DFT results

r²SCAN with spin–orbit coupling run on Y₂SiI₂ [No. 166] finished: VB spin splitting = 0.00 meV, k-linear spin-splitting coefficient of the valence band = 0.00 eV Å, spin-orbit-induced spin splitting in the conduction band = 0.00 meV, SOC-induced spin-splitting parameter α (conduction band) = 0.00 eV Å
vdW-DF3-opt1 run on strontium orthostannate (Sr₂SnO₄) [No. 138], Hf on the Sn site, 1-in-4 replacement finished: computed largest energy gap near the Fermi level = 3.100 eV, computed energy gap between occupied and unoccupied states = 3.100 eV [measured: undoped Sr2SnO4 (Cmce): optical gap = 4.6 eV (roughly, at an unstated temperature, by optical absorption)]